When a sodium-for-molybdenum substitution (Na$_\text{Mo}$) in wolframite-type magnesium molybdate (substituted fraction x = 1/4) is calculated with RS-DDH, the theoretical largest energy gap near the Fermi level is 3.222 eV, the theoretical HOMO-LUMO energy gap ΔE$_{HL}$ is 3.222 eV, the net μ$_{spin}$ per cell is 5 Bohr magnetons and the largest local magnetic moment (spin contribution) is 0.868 Bohr magnetons. Measurements on MgMoO4 (C2/m) find an optical gap of 4.97 eV (the energy at which the edge's Urbach tails converge, from 100 to 500 K, by optical absorption, on a single crystal).
We ran Boltzmann equation in r2SCAN+U, with Sr's mass set to 226 on monoclinic SrMn$_{2}$O(PO$_{4}$)$_{2}$ in #5 (temperature: 300, mass of: Sr, mass: 226.0) (remark: without scattering by spins) and found that its κ$_{lat}$,b(300 K) from r²SCAN+U BTE calculations with the mass of one atomic species changed is 1.95 W/(m K) and its c-axis lattice thermal conductivity at 300 K from the Boltzmann transport equation in r2SCAN+U with the atomic mass of one element modified is 1.10 W/(m K).
When rhombohedral Ca$_{2}$Zn$_{12}$Al$_{5}$ in #166 is calculated with r2SCAN, the ratio of absorption cross-section to particle volume for a small sphere suspended in water at wavelengths of 400 to 700 nm is 6.9 μm²/μm³ and the ratio of absorption cross-section to particle volume for a small sphere suspended in water at wavelengths of 700 to 1350 nm is 2.3 μm²/μm³.
When orthorhombic MnCuSb$_{2}$ in #38 is calculated with r2SCAN, the saturation magnetisation μ_0M_s is 0.55 T and the DOS spin polarization at E$_{F}$ is -2 %.
We ran r2SCAN on the (11-20) surface of Sc8Se in P-62m (ending in half a plane of Sc over 2 Sc) and found that its electron work function is 3.21 eV.
We ran PBEsol on rhombohedral Ba$_{2}$CaZn$_{3}$O$_{3}$S$_{3}$ in #146 and found that its K$_{0}$ is 65 GPa.
When triclinic C$_{11}$H$_{9}$N$_{3}$ in #2 is calculated with r2SCAN, the electronic band gap at the r2SCAN level without SOC is 2.77 eV.
We ran r2SCAN on rhombohedral Mg$_{4}$OTe$_{3}$ in #160 and found that its formation enthalpy is -1.17 eV per atom.